First-principles data

According to r²SCAN+rVV10, rhombohedral ordered Mg0.5Cd0.5Se (space group #160) has an average Bader charge of Mg of 1.65 e, an average Bader charge of Cd of 0.81 e and an average Bader charge of Se of -1.23 e.
At the MVS level, rhombohedral Na4BaAs2 (space group #166) shows a directionally averaged hole effective mass (harmonic mean) of 0.781 mₑ.
At the r²SCAN+U level, orthorhombic SrGe2O5 (space group #19) shows a ρ_calc of 5.64 g/cm^3.
At the DFT-HSE06 level, orthorhombic Cs2PdBr3F (space group #38) shows a calculated VBM–CBM gap of 2.81 eV.
According to DFT-r2SCAN, rhombohedral Sc4Ag3Al (space group #166) has a Sc 3d orbital occupancy per atom of 1.8, a centroid of the occupied Sc 3d PDOS (EF = 0) of -1.74 eV, an Ag 4d orbital occupancy per atom of 9.7, a centroid of the occupied Ag 4d PDOS (EF = 0) of -5.37 eV, an Al 3p orbital occupancy per atom of 2.9 and a centroid of the occupied Al 3p PDOS (EF = 0) of -2.16 eV.
At the r²SCAN+rVV10 level, triclinic SmHgW2O8 (space group #2) shows a G of 28 GPa and a Young's modulus E of 73 GPa.
According to DFT-r2SCAN, Mg2TiRh4Sn (space group P4/mmm) has a Ti 3d partial density of states at the Fermi level per eV per Ti atom of 0.49, a Rh 4d partial density of states at the Fermi level per eV per Rh atom of 0.28, a Sn 5s partial density of states at the Fermi level per eV per Sn atom of 0.017 and a Sn 5p partial density of states at the Fermi level per eV per Sn atom of 0.22.
According to r²SCAN+U, monoclinic nickel molybdate (NiMoO4) (space group #14) has an unsigned quadrupole coupling constant (QCC) of Mo of 3.41 MHz and a highest Mo NQR frequency of 0.987 MHz.
According to HSE06 + SOC, orthorhombic Bi3InO7 (space group #20) has a Seebeck coefficient Sa of the undoped material at room temperature of -504 μV K⁻¹, a Seebeck coefficient Sa of the undoped material at 600 K of -203 μV K⁻¹, a Seebeck coefficient Sa of the undoped material at 900 K of -117 μV K⁻¹, a Seebeck coefficient Sb of the undoped material at room temperature of -33 μV K⁻¹, a Seebeck coefficient Sb of the undoped material at 600 K of -137 μV K⁻¹ and a Seebeck coefficient Sb of the undoped material at 900 K of -128 μV K⁻¹.
At the DFT-r2SCAN level, monoclinic SrGeS2 (space group #6) shows a formation energy from the elements of -1.36 eV atom⁻¹.
According to DFT-HSE06, a V(Si) center in sinoite (disilicon dinitride oxide) (remark: the host may rearrange around v_Si(-2); v_Si can rearrange into a lower defect) has a metastable charge-state transition level (2−/−) referenced to the VBM of 2.44 eV and a metastable charge-state transition level (2−/−) under the CBM of 4.17 eV.
At the Boltzmann equation in the hybrid HSE06, with O's mass set to 32 level, orthorhombic vanadium monoxide (VO) (space group #59) (temperature: 300, mass of: O, mass: 32.0) shows an average phonon linewidth-to-frequency ratio at room temperature from the HSE06 Boltzmann transport equation with the mass of one element altered of 0.40 %, a wave-like tunneling fraction of κL at room temperature from the HSE06 Boltzmann transport equation with one element's atomic mass altered of 0.21 %, a 4ph share of the total scattering rate of heat-carrying phonons at room temperature (HSE06 phonon BTE, mass substitution on one element) of 11.5 % and a 50% heat accumulation mean free path Λ50 at room temperature from the Boltzmann transport equation (HSE06, mass substitution on one element) of 40.0 nm.
At the DFT-PBEsol level, zinc-blende indium antimonide (P = 1 GPa) shows a cell volume per atom of 33.9 Å³ per atom. When InSb (F-43m) at ambient pressure is measured, the volume is 33.98 Å³/atom (diffraction).
According to DFT-r2SCAN, orthorhombic ErCoGe (space group #62) has a largest local spin moment inside an atomic sphere, neglecting 4f moments of 1.21 Bohr magnetons and a ΔE (lowest non-altermagnetic order minus lowest altermagnetic order) of -2.7 meV per magnetic atom.
At the DFT-HSE06 level, cubic FeCoRuGe (space group #216) ((1,1) superlattice) shows a cell volume per atom of 12.6 Å³ per atom.
At the r²SCAN+rVV10 with HSE06 band edges level, Ag(111) (Fm-3m)/BaMg2As2(0001) (P-3m1), coincidence cell 2 (remark: this method failed a lab check: a barrier's change between two metals on one substrate) shows an Ec − EF at the interface of 0.583 eV and an EF − Ev at the interface of 0.990 eV.
At the DFT-r2SCAN level, YHf2Rh3 (space group P4/mmm) shows a bulk modulus K of 149 GPa.
According to r²SCAN+rVV10, an AgTcO4(101) (I41/a)/In2Ge2O7(010) (C2/m) junction has an interface separation energy of 0.837 J m⁻², a shortest distance across the interface of 2.14 Å and a dipole potential step across the interface of -0.212 eV.
At the r²SCAN+rVV10 level, the Ir(111)/Sr-ended SrSnO3(010) interface shows a separation between the metal and substrate slabs of 2.47 Å.
At the DFT-HSE06 level, trigonal CsMgBiBr6 (space group #163) shows a me* of 1.04 mₑ.
At the DFT-HSE06 level, TiNbSb (space group I4/mmm) shows a cell volume per atom of 19.2 Å³ per atom.
According to DFT-r2SCAN, tetragonal Sr2Rh3PtGa4 (space group #115) has a plasma frequency ωp of 3.77 eV, a root-mean-square Fermi velocity of 5.22 ×10⁵ m/s, a resistivity–mean free path product (ρλ) of 18.9 ×10⁻¹⁶ Ω m², a minimum plasma energy ħω_p of 2.83 eV, a largest intraband plasma frequency of 4.17 eV and a ρ0λ along the best axis of 15.6 ×10⁻¹⁶ Ω m².
According to DFT-r2SCAN, tetragonal MgIr3Al2 (space group #123) has a formation energy from the elements of -0.89 eV atom⁻¹.
At the DFT-HSE06 level, tetragonal silver lanthanum tungstate (LaAgW2O8) (space group #82) (uniaxially strained by +1.5% along [110], zero transverse strain) shows a calculated VBM–CBM gap of 4.78 eV.